First-principles data

- HfSiC₂ (P-4m2), -2% [100] uniaxial strain: LDA volume 12.6 A^3/atom
- Zr₂NSe (P6₃/mmc): r²SCAN total magnetic moment per atom 0.00 μ_B/atom
- B₂AsSb (P-4m2), under biaxial strain of +3.6% in the (001) plane: PBE+D4 lowest Γ-point phonon frequency excluding acoustic modes (imaginary reported as negative) 154.8 cm-1
- Ba defect in Ga₂₄In₁₂N₃₆ (layer thickness 30 nm): VASP (HSE06 on PBE+U geometries) trap level above the valence band edge 1.067 eV, electron capture barrier 0.125 eV, log10 of the trap-assisted (SRH) recombination lifetime -8.42 s, base-10 logarithm of the internal quantum efficiency at 10 A·cm⁻² -0.868 %
- TmMnGe (P4/nmm): r²SCAN density 8.57 g cm⁻³, E_hull (compound itself excluded from the hull) 8 meV/atom, Fermi-level density of states 0.49 per eV per atom
- chalcopyrite silver indium sulfide: HSEsol calculated E_g (direct) 1.40 eV, density 4.99 g cm⁻³, E_hull (compound itself excluded from the hull) -49 meV/atom; vs experiment: band gap = 1.9 eV (chalcopyrite, 298 K, low-temperature form), density = 5 g/cm³ (chalcopyrite, low-temperature form)
- K₂TeBr₂Cl₄ (I4/m): DD-r2SCANH with spin-orbit coupling bandgap difference (lowest direct − fundamental, DD-r2SCANH) 0.41 eV
- ZnCdHg₂S₃Se (Pmm2): r²SCAN K_0 60 GPa
- lanthanum monotelluride (P6₃/mmc): LDA (VWN) mean density of states in a window of roughly ±0.2 eV centred on E_F 0.765 states/eV per atom
- Cs₂Ge₂O₃ (I2₁3): G0W0 from HSE06 minimum direct G0W0 band gap (HSE06 starting point) 3.57 eV, E_g^dir − E_g (HSE06+G0W0) 0.02 eV
- AlTiC₂ (R-3m): PET-OMat-S (machine-learned potential) formation enthalpy -0.11 eV atom⁻¹
- Li3Au (Fm-3m), -1.5% uniaxial strain along [001]: PBEsol mean density of states in a window of roughly ±0.2 eV centred on E_F 0.326 states/eV per atom, average Fermi velocity 7.296 10⁵ m/s, Drude ħω_p (rms average over x, y and z) 5.957 eV, intraband plasma frequency ω_p (E ∥ ab) 5.987 eV, free-carrier plasma energy in the c direction 5.899 eV, strain energy E_s 0.111 meV/atom
- Ta₂O₃BrCl₃ (Cm): r2SCAN+D4 calculated bandgap energy 2.50 eV
- rhombohedral aluminum carbide: r²SCAN calculated minimum direct band gap 2.383 eV
- MgCu₄In (F-43m): r2SCAN, from the optical spectrum free-carrier plasma energy 6.89 eV
- TaRhPt₂ (Pmmn): PBE formation enthalpy -0.70 eV atom⁻¹
- Ge2SbBiSe5, sheet, two layers, parallel, Se over Sb: LDA (remark: doubtful) ionization energy 5.38 eV
- rock-salt lanthanum antimonide (Fm-3m): derived from our DFT code (r2SCAN) and from the RPA on formation and cohesion (on PBE's orbitals) RPA correction to E_form 0.16 eV atom⁻¹
- ThCr2Si2-type LaIr₂Si₂: PBEsol mean density of states in a window of roughly ±0.2 eV centred on E_F 0.391 states/eV per atom, Drude ħω_p (rms average over x, y and z) 4.013 eV, intraband plasma frequency ω_p (E ∥ ab) 3.324 eV, free-carrier plasma energy in the c direction 5.120 eV, ρ_0λ averaged over transport directions 16.73 10⁻¹⁶ Ω m², (ρλ)_ab 22.37 10⁻¹⁶ Ω m²
- CaBiBr₂ (R-3m): r2SCAN+rVV10 formation enthalpy -1.69 eV atom⁻¹
- WMoGeSi (Pmm2): r²SCAN mean density of states in a window of roughly ±0.2 eV centred on E_F 0.341 states/eV per atom, average Fermi velocity 4.312 10⁵ m/s, Drude ħω_p (rms average over x, y and z) 3.486 eV, ρ_0λ averaged over transport directions 19.61 10⁻¹⁶ Ω m²
- CaCd(SeCN)₄ (C2): r²SCAN volume 21.2 A^3/atom
- germanium phosphide (R3m): r2SCAN+D4 volume 20.3 A^3/atom; vs experiment: GeP (C2/m): volume = 20.75 Å³/atom (90 K, diffraction)
- γ-gallium selenide (R3m), free-standing 2D crystal, 2 monolayers: rVV10 cleaving energy 0.32 J m-2
- Li₅Cd₂Bi₅ (P4mm): r2SCAN+rVV10 density 7.73 g cm⁻³, E_hull (compound itself excluded from the hull) 73 meV/atom, atomisation energy per atom 2.25 eV atom⁻¹, Fermi-level density of states 0.31 per eV per atom
- Au₂O(SO₄) (Cmme): HSE06 calculated bandgap energy 1.02 eV
- CsYCd2Te4 (P3m1): HSE06 calculated bandgap energy 2.03 eV
- Li₃Fe₃Sb₂O₁₂ (P1): r²SCAN calculated E_g (direct) 0.86 eV
- cristobalite-type boron phosphate (I-4): r2SCAN+rVV10 density 2.85 g cm⁻³, E_hull (compound itself excluded from the hull) -182 meV/atom, atomisation energy per atom 6.06 eV atom⁻¹; vs experiment: density = 2.81 g/cm³
- IrCuAl₂ (P4/mmm): PBE volume 13.6 A^3/atom
- Mg5PbBi2 (R-3m): PET-OMAD (∂P/∂T)_V at 300 K (MLIP) 2.05 MPa/K
- CaNiRh (P4₁22): r²SCAN total magnetic moment per atom 0.00 μ_B/atom